When Cs2In2(Te4O10)(TeO3)2 (P-1) is measured, the volume is 17.95 Å³/atom (298 K, diffraction). With r2SCAN, we obtain for Cs2In2(Te4O10)(TeO3)2 (space group P-1, No. 2) an atomic volume of 18.4 Å^3/atom.

Calculations on NiCu (space group P4/nmm) with r2SCAN yield an atomic volume of 11.0 Å^3/atom.

Calculations on SrCaSeS3 (space group Aem2, No. 39) with r2SCAN yield an atomic volume of 23.4 Å^3/atom.

Calculations on TaRhPt3 (space group C2/c) with r2SCAN yield an atomic volume of 15.2 Å^3/atom.

Experimentally, BaIrIn2 (Cmcm) has a volume of 25.71 Å³/atom (diffraction). Calculations on BaIrIn2 (space group Cmcm, No. 63) with SevenNet-0 (machine-learned potential) yield an atomic volume of 26.9 Å^3/atom.

With r2SCAN+U, we obtain for La3Ti2O7 (space group Fmmm, No. 69) an atomic volume of 13.3 Å^3/atom.

With r2SCAN, we obtain for Na4WSe4S (space group P212121) (no spin) an atomic volume of 27.2 Å^3/atom.

With PBEsol, we obtain for CaCoNi2Ga4 (space group R-3m) (+0.75% biaxial strain in the (10-10) plane) an atomic volume of 15.5 Å^3/atom.